Calculated properties

r2SCAN with HSE06 band edges gives the point defect Pd_{i} in PdTiO4 (I41md) (in equilibrium with the phases into which the crystal would decompose) (remark: further charges may be stable) a formation energy with Fermi level at valence band top (charge +4) of -2.87 eV and a formation energy with Fermi level at valence band top (charge +3) of -1.43 eV. r2SCAN predicts that SmCuSb2 (P4/nmm) has a permittivity at 633 nm (ε1) of 4.8 and a permittivity at 633 nm (ε2) of 17. r2SCAN+rVV10 predicts that cesium telluride (Pnma) has a bulk over shear modulus of 2.03, a longitudinal sound speed of 1.85 km/s, a transverse sound speed of 1.01 km/s, a mean sound speed of 1.13 km/s, a Debye temperature of 92 K and a minimum lattice thermal conductivity of 0.16 W/(m K). r2SCAN gives Mg2Ir (I4/mmm) a shear modulus of 55.1 GPa, a Young's modulus of 136 GPa, a Poisson ratio of 0.23, a density of 8.07 g/cm³, a hydrostatic bulk modulus of 72.3 GPa and a universal anisotropy index of 2.8. r2SCAN+U predicts that Ca2NiTeO6 (P21/c) (at 600 K) has a median free path (heat carriers) of 14 nm, a median speed (heat carriers) of 3.5 km/s and a median lifetime (heat carriers) of 3.3 ps. r2SCAN predicts that LaAuGa4 (P21/m) has an electrons per atom (filled shells, Ga 4s) of 1.2, a band centre from the Fermi level (filled shells, Ga 4s) of -6.20 eV, an electrons per atom (filled shells, Ga 4p) of 1.9 and a band centre from the Fermi level (filled shells, Ga 4p) of -3.51 eV. r2SCAN predicts that SrScPd2Al4 (Amm2) has an absorption of a small sphere in water (400 to 700 nm) of 18 μm²/μm³ and an absorption of a small sphere in water (700 to 1350 nm) of 6.4 μm²/μm³. r2SCAN gives C3H8ON2 (Fdd2) (remark: signs depend on the cell's orientation) a second-harmonic coefficient (d31) of 1.20 pm/V, a second-harmonic coefficient (d32) of 0.93 pm/V and a second-harmonic coefficient (d33) of 0.74 pm/V. r2SCAN predicts that GaAl5 (P-3m1) has a volume of 16.1 Å³/atom. r2SCAN+rVV10 gives NaLiOsBr6 (P-31c) a distance to the next valence band of its spin of 0.00 eV. r2SCAN+rVV10 gives CsYAs2S7 (C2) an electron density of states mass of 0.73 m_e, an effective density of conduction states at 300 K of 1.6e+19 per cm³, a distance to the next conduction band of 0.57 eV, a hole mass of 2.9 m_e, a hole density of states mass of 2.9 m_e and an effective density of valence states at 300 K of 1.2e+20 per cm³. r2SCAN with HSE06 band edges gives S on O's site in Sr4O(SeO3)Se2 (Pm) (site 1b at 0.67 0.5 0.33) (remark: further charges may be stable) a transition level above valence band (+1/0) of 0.84 eV and a transition level below conduction band (+1/0) of 2.51 eV. r2SCAN predicts that Y2InSn (Amm2) has a colour CIELAB (L*) of 71, a colour CIELAB (a*) of 0.00, a colour CIELAB (b*) of 2 and a colour CIELAB (C*) of 2. PBEsol predicts that the (010) face of Ti2N2O (Cmc21) (9.0 Å film) has a surface energy of 1.42 J/m2. r2SCAN+rVV10 gives InTe2Se (P21/m) a field gradient Vzz (In) of -13.2 ×10²¹ V/m², a field gradient's asymmetry (In) of 0.41, a quadrupole coupling size (In) of 247 MHz, a highest NQR line (In) of 40.7 MHz, a field gradient Vzz (Se) of -9.41 ×10²¹ V/m² and a field gradient's asymmetry (Se) of 0.91. r2SCAN+rVV10 gives ordered MoTe1.5Se0.5 (Pm) a states at Fermi level with spin-orbit coupling of 0.21 per eV per atom. Measurements on Co (P63/mmc) find a work function of 4.8 eV (approximate value). RPBE gives the (110) face of cobalt (Im-3m) a work function of 4.74 eV. r2SCAN+U predicts that MnCr2Ti3(PO4)6 (P1) has a formation energy of -2.63 eV/atom. r2SCAN predicts that the 119Sn Mössbauer spectrum of SrAuSn3 (Cmmm) has a mean isomer shift against CaSnO3 or SnO2 of 2.14 mm/s. r2SCAN predicts that Ba3Lu4O9 (R32) (remark: without LO-TO splitting) has a highest zone-center phonon frequency of 690 cm-1. r2SCAN gives CrPdP (P-62m) a plasma frequency of 2.40 eV, a rms Fermi velocity of 4.08 ×10⁵ m/s, a resistivity times mean free path of 40.8 ×10⁻¹⁶ Ω m², a lowest plasma frequency of 2.15 eV, a highest plasma frequency of 2.84 eV and a resistivity times mean free path along best axis of 30.1 ×10⁻¹⁶ Ω m². r2SCAN+rVV10 gives P-3m1 Nd2O2Se(01-11) on Pnma SrZrO3(001) a work of separation of 1.23 J/m², a shortest distance across of 2.04 Å and an interface dipole of -0.33 eV. r2SCAN gives LaTiRh2Al (I-4m2) an electrons per atom (filled shells, La 5d) of 2.1, a band centre from the Fermi level (filled shells, La 5d) of -2.45 eV, an electrons per atom (filled shells, La 4f) of 0.2, a band centre from the Fermi level (filled shells, La 4f) of -2.07 eV, an electrons per atom (filled shells, Ti 3d) of 2.7 and a band centre from the Fermi level (filled shells, Ti 3d) of -2.25 eV. r2SCAN gives Zr2Ru5InB2 (P4/mbm) a bulk modulus of 232 GPa. PBEsol gives ordered In0.75Al0.25P0.25As0.75 (Cm) a lowest optical phonon at the zone centre (negative if imaginary) of 45.80 cm⁻¹. r2SCAN predicts that Ni3GaB (P63/mmc) has an interband ε2 (3 eV) of 9.2 and an interband ε2 (5 eV) of 12. In experiments on NaBF4 (Cmcm), a = 6.842, b = 6.272, c = 6.795 Å (293 K, synchrotron powder XRD, on the paper's own axes) and the density is 2.47 g/cm³ (293.15 K). HSE06 predicts that ferruccite (sodium tetrafluoroborate) (Cmcm) has a lattice constant a of 6.882 Å, a lattice constant b of 6.246 Å, a lattice constant c of 6.865 Å, a density of 2.471 g/cm³, a mean distance to the nearest neighbour of 1.552 Å and a shortest distance from F to its first shell of neighbours of 1.395 Å. r2SCAN with HSE06 band edges predicts that the point defect O_{i} in brannerite-type cadmium metavanadate (C2/m) has a zero phonon line (electron capture at charge +1) of 2.40 eV, a relaxation energy (electron capture at charge +1) of 1.01 eV, a mean phonon energy (electron capture at charge +1) of 81 meV, a lower bound on the Huang Rhys factor (electron capture at charge +1) of 12.5 and an emission peak if radiative (electron capture at charge +1) of 1.39 eV. r2SCAN+rVV10 gives BaSbSe2F (P4/nmm) an energy above hull of 53 meV/atom, a cohesive energy of 4.15 eV/atom, a density of 5.60 g/cm³ and a formation energy with spin-orbit coupling of -1.886 eV/atom. r2SCAN with hybrid band edges predicts that the Ti0.7Si0.3O1.22N0.52–Ge interface (remark: a learned potential made the glass; this method failed its lab check) has an electron barrier of 1.209 eV and a hole barrier of 2.083 eV. r2SCAN predicts that Y6InSe3S2 (C2/m) (remark: metallic, and in good metals electrons carry most of the heat) has a bulk over shear modulus of 1.80, a longitudinal sound speed of 4.94 km/s, a transverse sound speed of 2.79 km/s, a mean sound speed of 3.10 km/s, a Debye temperature of 320 K and a minimum lattice thermal conductivity of 0.70 W/(m K). r2SCAN+SOC predicts that YRh3Ga2 (P6/mmm) (remark: doubtful) has a density of states within about 0.2 eV of the Fermi level of 0.551 states/eV per atom.